Calculated properties

When TiSn2O4 [P42/mbc] is calculated with DFT-PBEsol (remark: without LO-TO splitting), the top zone-centre optical mode is 640 1/cm. When the (11-20) surface of Y2C [P-3m1] (3.5 Å film) is calculated with DFT-PBEsol, the WF is 2.5 eV. In experiments on Y2C (R-3m), the work function is 2.9 eV (polycrystal, photoelectron spectroscopy). We ran r²SCAN+SOC on L12 yttrium trialuminide (remark: The undoped crystal's own electrons and holes change the coefficient by 10 μV/K or more up to 10²¹ per cm³ at 300 K, up to 10²¹ at 600 K and up to 10²¹ at 900 K, and the second set's often at heavier doping and lower temperature too. Those values, of which some even have their sign reversed, hang on the overlap, and on giving electrons and holes the same relaxation time. r2SCAN can close a real gap. HSE06 gives these bands no gap) and found that its intrinsic carrier concentration at 300 K is 5.5e+21 cm⁻³, its intrinsic carrier concentration at 600 K is 5.5e+21 cm⁻³ and its intrinsic carrier concentration at 900 K is 5.5e+21 cm⁻³. When calcium nickel indium germanide (Ca2Ni4InGe3) [P-4m2] is calculated with DFT-r2SCAN, the NN Ni–Ge separation is 2.34 Å, the NN Ni–In separation is 2.52 Å and the NN Ca–Ni separation is 3.14 Å. When bismuth magnesium fluoride (BiMgF6) [P-31c] is calculated with DFT-r2SCAN, the formation energy from the elements is -2.8 eV/atom. When Co2(OH)3Cl [C2/m] is calculated with r²SCAN+U, the principal EFG component Vzz at the Cl site is 2.01 ×10²¹ V/m², the asymmetry parameter of the electric field gradient at Cl is 0.01, the absolute value of the nuclear quadrupole coupling constant of chlorine is 3.96 MHz and the highest Cl NQR frequency is 1.98 MHz. We ran r²SCAN with HSE06 band edges on the point defect Na_{i} in sodium gallium oxide (Na8Ga2O7) [P21/c] (growth conditions giving the lowest defect formation energy) and found that its formation energy in the +1 charge state with the Fermi level at the valence band maximum is -2.27 eV and its formation energy in the 0 charge state with the Fermi level at the valence band maximum is 1.63 eV. When Br2 I4 Tc1 Tl2 [C2/m] is calculated with DFT-HSE06, the theoretical E_gap is 1.7 eV. When K2BiInBr6 [R3] is calculated with r²SCAN+rVV10, the maximum phonon frequency is 168 1/cm and the ωLO,max at Γ is 168 1/cm. When a face-centered cubic Al(100)/orthorhombic Ag2BaSnSe4(010) junction is calculated with r²SCAN+rVV10, the smallest cross-interface atomic separation is 2.41 Å and the interfacial dipole shift is -0.645 eV. We ran DFT-HSE06 on ScHf3Zr2 intermetallic [P-62m] and found that its lowest zone-center optical phonon frequency (negative if imaginary) is 99.00 1/cm. We ran r²SCAN+U shifted to the HSE06 gap on beryllium vanadium fluoride (BeVF4) [Cmcm] and found that its direct absorption edge (α = 1 μm⁻¹) is 5.91 eV, its theoretical absorption onset energy minus bandgap is 1.28 eV, its direct absorption edge (α = 10 μm⁻¹) is 6.19 eV, its α at 589 nm (direct transitions only) is 0.00 per μm and its ideal solar cell efficiency for a 0.5 μm thick absorber with direct absorption only is 0.0 %.